Q: What does r2SCAN give for Ni2In3 [P-3m1] (uniaxial strain ε = +1.5% along [11-20])?
A: The volume is 17.8 A^3/atom.
In experiments on unstrained Ni2In3 (P-3m1), the volume is 17.65 Å³/atom (diffraction).

Q: What does r2SCAN give for ordered ZnIn0.5Ga2.5 [Immm]?
A: The volume is 18.5 A^3/atom.

Q: What does PET-MAD-S 1.6 (machine-learned potential) give for Nb2Al3Pt3 [Pmmm] (m/n superlattice, m = 1, n = 1)?
A: The volume is 15.5 A^3/atom.

Q: What does r2SCAN give for YCu8Zn3 [P3m1]?
A: The volume is 13.7 A^3/atom.

Task: estimate the r²SCAN+U result for K2Fe(HPO4)(H2PO4)F2 [P21].
Answer: volume 12.0 A^3/atom

Q: What does PBEsol give for CaAl3 [Fm-3m]?
A: The volume is 19.9 A^3/atom.

Q: What does r2SCAN give for CoGaCr4S8 [F-43m]?
A: The volume is 17.6 A^3/atom.

Q: What does HSE12s give for Hf2ZrN [Cmmm]?
A: The volume is 17.7 A^3/atom.

Task: estimate the SevenNet-l3i5 (machine-learned potential) result for TaIrNi4 [F-43m].
Answer: volume 12.2 A^3/atom

Task: estimate the r2SCAN result for BaNb2O6 [P4/m].
Answer: volume 14.0 A^3/atom
Measurements on BaNb2O6 (P21/c) find a volume of 13.86 Å³/atom (diffraction).

Q: What does PET-OMat-S (machine-learned potential) give for SiTe2 [P21/c]?
A: The volume is 34.9 A^3/atom.

Task: estimate the PBEsol result for LaZnGa2 [R-3m].
Answer: volume 21.0 A^3/atom

Q: What does r2SCAN give for V3Co3Ga2 [Pn-3m]?
A: The volume is 12.1 A^3/atom.

Task: estimate the r²SCAN+rVV10 result for Ba3Sn2P4 [C2/c].
Answer: volume 31.8 A^3/atom
In the lab, Ba3Sn2P4 (P21) shows a volume of 30.63 Å³/atom (diffraction).

Task: estimate the r²SCAN+rVV10 result for Cs3AlTe3 [P21/c].
Answer: volume 44.3 A^3/atom
In the lab, Cs3AlTe3 (P21/c) shows a volume of 44.95 Å³/atom (293 K, diffraction).

Q: What does r2SCAN give for Cu8As [I4/mmm]?
A: The volume is 12.0 A^3/atom.

Task: estimate the PBEsol result for C1b MnPtSn.
Answer: volume 19.1 A^3/atom
Experiment gives it a volume of 20.47 Å³/atom (diffraction).

Q: What does r²SCAN+rVV10 give for YNi4PSe4 [P3]?
A: The volume is 18.9 A^3/atom.

Task: estimate the PBEsol result for Ca4AuAgN2 [Amm2].
Answer: volume 19.3 A^3/atom

Task: estimate the PET-OMAD-S (machine-learned potential) result for PtCuSn6 [R-3].
Answer: volume 23.4 A^3/atom

Q: What does r2SCAN give for CaNi2B2 [C2/c]?
A: The volume is 12.1 A^3/atom.

Q: What does rVV10 give for C9H9NO2 [P-1] (under biaxial strain of +1.2% in the (001) plane)?
A: The volume is 8.9 A^3/atom.
In experiments on unstrained C9H9NO2 (P-1), the volume is 9.20 Å³/atom (150 K, diffraction).

Task: estimate the r²SCAN+rVV10 result for Bi2TeO6 [Cmce].
Answer: volume 13.2 A^3/atom

Q: What does rev-vdW-DF2 give for TiSnPtS6 [R3] (at 6 GPa)?
A: The volume is 18.5 A^3/atom.

Task: estimate the SevenNet-0 (machine-learned potential) result for NbZn2Co [P4/mmm].
Answer: volume 14.5 A^3/atom

Task: estimate the optB88-vdW result for HfTiGe [Ima2].
Answer: volume 18.1 A^3/atom

Task: estimate the PBEsol result for Ru7Ge3Si [P-6m2].
Answer: volume 14.5 A^3/atom

Q: What does r²SCAN+D4 give for ErBiW2O9 [Pnma]?
A: The volume is 13.5 A^3/atom.
In the lab, ErBiW2O9 (Pnma) shows a volume of 13.79 Å³/atom (293 K, diffraction).

Q: What does PBEsol give for Be2Sn2P3Sb [P1] (remark: doubtful: it relaxed to a cell whose proportions differ from the given one's by over 8%)?
A: The volume is 21.3 A^3/atom.

Task: estimate the r2SCAN result for L12 Ti3Al [Pm-3m].
Answer: volume 16.6 A^3/atom
As measured, Ti3Al (P63/mmc) has a volume of 16.72 Å³/atom (300 K, diffraction).

Task: estimate the r2SCAN result for VAu4 [I4/m].
Answer: volume 17.0 A^3/atom

Q: What does r²SCAN+D3(BJ) give for 4Hb-TaS2 (under biaxial strain of -0.5% in the (0001) plane)?
A: The volume is 19.0 A^3/atom.
Experiment gives unstrained TaS2 (Fmm2) a volume of 35.06 Å³/atom (diffraction).